Simulation summary

Formula; Space group; Case; Theory; Remark; Result; measured
wurtzite gallium phosphide; P63mc; -; r2SCAN; -; bulk modulus 87 GPa; GaP (F-43m): bulk modulus 89.3 GPa
AgInSeTe; R3m; -; PBEsol; -; density of electronic states g(E) within roughly 0.2 eV on either side of the Fermi level 0.061 states/eV per atom; -
V6Cr5Ir; Immm; -; r2SCAN; -; magnetic moment 0.16 μB/atom; -
ZnAlON; Pmc21; Si_Al defect; DD-RSH-CAM; -; "transition level ε(+1/0) measured from the VBM 4.41 eV; transition level ε(+1/0) measured down from the CBM 0.05 eV"; -
Ca6Ti5VN12 (001) surface; Pmm2; -; r2SCAN; -; γ_surf 1.02 J/m²; -
Zr3NiAu2Al3; P-62m; -; r2SCAN; -; "L* 78; a* coordinate in CIELAB color space 2; color parameter b* 3; CIELAB chroma C* 3"; -
C40H24CuN6O6; P-1; -; r2SCAN+rVV10 shifted to the HSE06 gap; -; "calculated absorption threshold measured from the band-gap energy 0.08 eV; lowest photon energy with direct absorption coefficient α_dir ≥ 10 μm⁻¹ 3.81 eV; direct-transition absorption coefficient α(589 nm) 0.00 per μm"; -
Cs3RbPo2; P-4m2; -; r2SCAN shifted to the HSE06 gap with spin–orbit coupling; -; "long-wavelength index of refraction 2.02; ε∞ 4.07; n(589 nm) 2.38; long-wavelength Δn 0.000; birefringence at 589 nm 0.002; lowest photon energy with direct absorption coefficient α_dir ≥ 1 μm⁻¹ 2.03 eV"; -
Sc6Rh5; Immm; -; r2SCAN; -; "elastic stiffness constant C44 34.7 GPa; elastic stiffness constant C55 65.0 GPa; elastic stiffness constant C66 37.2 GPa"; -
CdI2-type hafnium disulfide; -; -; r2SCAN+rVV10; -; "energy barrier for interlayer sliding 2.29 meV/Å^2; interlayer sliding barrier (at the harder gap if there are two) 2.29 meV/Å^2"; -
Cu4InGa; F-43m; -; r2SCAN; -; "reflectivity at 450 nm 67 %; reflectivity at 550 nm 66 %; reflectivity at 633 nm 72 %; reflectivity at 650 nm 74 %"; -
LiAc3Fe2O9; P-3m1; -; r2SCAN+U; -; "occupation n_3d per Fe atom 5.6; band center ε_3d − EF of occupied Fe states -6.09 eV; occupation n_6d per Ac atom 1.0; band center ε_6d − EF of occupied Ac states -3.32 eV; occupation n_5f per Ac atom 0.4; band center ε_5f − EF of occupied Ac states -2.95 eV"; -
cuprite (copper(I) oxide); -; H_i defect; HSE06; the host may rearrange around H_i(-1); total magnetic moment in charge state -1 0 μB; -
copper (111) on strontium (0001); -; -; r2SCAN+rVV10; -; "work of separation (WoS) 2.05 J/m²; minimum interfacial distance 2.77 Å; contact potential 2.24 eV"; -
CaCuGe2O6; C2/c; -; r2SCAN; -; "volumetric mass density 4.79 g/cc; energy relative to competing phases 49 meV/atom; cohesion energy 5.01 eV atom⁻¹"; -
Ca6FeN5; P63/mcm; -; HSE06; -; calculated band gap 1.46 eV; -
Ge5Si3; R3m; -1.2% [11-20] uniaxial strain; HSEsol; -; average volume per atom 21.1 Å³ per atom; -
HfSi2O6; C2/c; -; r2SCAN; -; maximum polar-mode LO frequency ωLO 1195 1/cm; -
AsTeSe3; P21/m; -; r2SCAN with spin–orbit coupling; The undoped crystal's own electrons and holes change the coefficient by 10 μV/K or more up to 10²¹ per cm³ at 300 K, up to 10²¹ at 600 K and up to 10²¹ at 900 K, and the second set's often at heavier doping and lower temperature too. Those values, of which some even have their sign reversed, hang on the overlap, and on giving electrons and holes the same relaxation time. r2SCAN can close a real gap. HSE06 gives these bands no gap; "intrinsic carrier concentration at room temperature 1.3e+21 cm^-3; intrinsic carrier concentration at 600 K 1.3e+21 cm^-3; intrinsic carrier concentration at 900 K 1.4e+21 cm^-3"; -
Li2MgI4; Cmmm; Te_I defect (5-fold site), 1 out of 16; optB86b-vdW; -; "total spin magnetic moment of the cell 0.997 μB; highest spin moment of any atom 0.358 μB"; -
BaMg2Bi2 (10-11) on copper gallium sulfide (101); -; -; r2SCAN+rVV10; -; "work of separation (WoS) 0.689 J/m²; minimum interfacial distance 2.53 Å; interfacial dipole shift -0.848 eV"; -
Ca2CuZn3; Fmmm; -; r2SCAN; -; "Fermi-level DOS projected onto Ca 3d orbitals (per eV per Ca atom) 0.57; Fermi-level DOS projected onto Cu 3d orbitals (per eV per Cu atom) 0.064; Fermi-level DOS projected onto Zn 3d orbitals (per eV per Zn atom) 0.006"; -
Ca3Ir2B; C2/c; 193Ir Mössbauer spectrum; r2SCAN; -; δ(Ir) relative to metallic Ir 2.15 mm/s; -
CrPt3; I4/mmm; ↑↑↓↓ spin order; TM; -; "density of electronic states g(E) within roughly 0.4 eV on either side of the Fermi level 1.001 states/eV per atom; highest spin moment of any atom 2.431 μB; relative energy (ferromagnetic start = 0) -43.50 meV per Cr atom"; CrPt3 (Pm-3m): ordered moment 2.88 μB (for Cr, polarized neutron diffraction)